Computed values

N-type carriers in In₂SnTe₄ (I-4, #82) was studied in HSE06 + spin-orbit coupling, where its (S²σ/τ)_max at T = 300 K subject to abs(S) ≥ 100 μV/K equals 2.4 ×10¹⁰ W/(m K² s) and its (S²σ/τ)_max at T = 600 K subject to abs(S) ≥ 100 μV/K equals 7.2 ×10¹⁰ W/(m K² s). P-type carriers in ZnBeTe₂ (Pmn2₁, #31) was studied in r2SCAN + spin-orbit coupling, where its Seebeck coefficient α for a doping density of 1e+18/cm³ at 300 K equals 380 μV/K, its Seebeck coefficient α for a doping density of 1e+19/cm³ at 300 K equals 196 μV/K, its Seebeck coefficient α for a doping density of 1e+20/cm³ at 300 K equals 74 μV/K and its Seebeck coefficient α for a doping density of 1e+21/cm³ at 300 K equals 28 μV/K. Within r2SCAN, Pd₉AuZn₂ (P4/mmm, #123) is found to have a ħω_p of 4.81 eV, an RMS Fermi velocity of 3.68 ×10⁵ m/s, a product of resistivity and mean free path of 9.96 ×10⁻¹⁶ Ω m², a lowest Drude plasma frequency of 4.44 eV, a maximum plasma frequency of 4.99 eV and a ρ0λ along the best axis of 9.35 ×10⁻¹⁶ Ω m². the SrCa₂Au₃(1 0 1) surface (P4/mmm, #123) (3.4-Å-thick slab) was studied in PBEsol, where its specific surface energy equals 0.88 J/m2. SrAg₂ScF₈ (P-1, #2) was studied in r2SCAN, where its θCW equals 224 K. Within BEEF-vdW, vacancy-ordered double perovskite rubidium hexabromopalladate(IV) is found to have a mean atomic volume of 35.2 Å³ per atom. Experiment gives it a volume of 27.94 Å³/atom (diffraction). Ni₄SnSb (P4mm, #99) was studied in LDA, where its heat of formation equals -0.22 eV atom⁻¹. Within r2SCAN, BaIn₂O₄ (P2₁/m, #11) (T = 300 K) is found to have a lattice thermal conductivity (κl) along [100] of 7.4 W/m·K, a b-axis lattice thermal conductivity of 6.3 W/m·K and a c-axis lattice thermal conductivity of 4.2 W/m·K. Within rev-vdW-DF2, AgTaCl₆ (R-3, #148) (pressure: 1 GPa) is found to have a calculated min. direct gap of 1.831 eV. La₂RhAu₃Al₄ (P-4m2, #115) was studied in r2SCAN, where its electronic density of states at the Fermi level N(EF) equals 0.58 per eV per atom. Within r2SCAN, Sc3PdAu2 (P4/mmm) is found to have a Sc–Pd nearest-neighbor distance of 2.87 Å and a Sc–Au nearest-neighbor distance of 2.91 Å. Within r2SCAN+rVV10, C4H10Cl2CuN2O4 (C2/c) is found to have an energy above the hull (EAH) of 123 meV per atom, an atomisation energy per atom of 4.22 eV atom⁻¹ and a density of 2.10 g/cm³. MgAu₅Al (P4/mmm, #123) was studied in r2SCAN, where its Au–Al nearest-neighbor distance equals 2.59 Å, its shortest Au–Au bond length equals 2.90 Å and its Mg–Au nearest-neighbor distance equals 2.90 Å. AcBiO4 (Cmcm) was studied in HSE06, where its heat of formation equals -1.89 eV atom⁻¹. Within r2SCAN+rVV10, Sr₃ScZr₂As₆ (C2/m, #12) is found to have a Vzz(Sc) of -0.58 ×10²¹ V/m², an EFG asymmetry (Sc) of 0.01, a Sc quadrupolar coupling magnitude of 3.07 MHz, a highest Sc NQR frequency of 0.658 MHz, a Vzz(Zr) of -1.17 ×10²¹ V/m² and an EFG asymmetry (Zr) of 0.00. Within r2SCAN+rVV10, BiInS2 (P21/m) is found to have a density of 6.10 g/cm³, an energy relative to competing phases of 23 meV per atom and an atomisation energy per atom of 3.39 eV atom⁻¹.